First-principles data

- GdAlO3 (gadolinium aluminum oxide) (P63/mmc): an estimate of Ce³⁺'s light (PBEsol ΔSCF and a learned potential's force constants) estimated Stokes shift of Ce³⁺ 0.11 eV, estimated width of each of Ce³⁺'s two emission bands at 300 K 142 meV
- vaterite CaCO3 (C2/c): an estimate of Ce³⁺'s light (PBEsol ΔSCF and a learned potential's force constants) estimated Stokes shift of Ce³⁺ 0.22 eV, estimated width of each of Ce³⁺'s two emission bands at 300 K 193 meV